DFT results

monoclinic silver(I) metaphosphate (P2_1/c), no spin | r2SCAN+rVV10 | modulus of elasticity in shear: 10 GPa | Young's modulus E: 26.9 GPa
cubic Ru7Sc4Si6 (Im-3m) | r²SCAN | crystal density: 6.87 g/cm³ | energy of cohesion: 5.97 eV per atom | DOS at the Fermi level: 0.60 per eV per atom
tetragonal Ni2PtCoMo4 (P4/mmm) | PET-OMat-S (machine-learned potential) | volume per atom: 13.7 Å^3/atom
C54 TiSi2 (Fddd), +2% biaxial strain in the (001) plane | GGA-PBEsol | lattice constant a: 4.857 Å | cell length b: 8.345 Å | unit-cell edge length c: 8.457 Å | crystal density: 4.032 g/cm³ | average nearest-neighbor distance: 2.530 Å | smallest first-neighbour distance of silicon: 2.525 Å; vs lab value: TiSi2 (Fddd): a = 4.8, b = 8.268, c = 8.552 Å (diffraction, on the paper's own axes); unstrained TiSi2 (Fddd): density = 4.043 g/cm³
cubic Laves phase Ir2Sr | GGA-PBEsol | density of electronic states g(E) within roughly 0.2 eV on either side of the Fermi level: 1.017 states/eV per atom
hexagonal Hg2La (P6/mmm) | GGA-PBE | crystal density: 11.08 g/cm³ | formation energy with respect to competing phases: -36 meV atom⁻¹ | energy of cohesion: 2.03 eV per atom | DOS at the Fermi level: 0.79 per eV per atom
triclinic AuNaBr4 (P-1) | r2SCAN+rVV10 | formation energy from the elements: -0.73 eV per atom
monoclinic FeClF (P2_1) | r2SCAN+U | magnetic energy difference ΔE = E_other − E_FM (lowest-energy other order): -17 meV per magnetic atom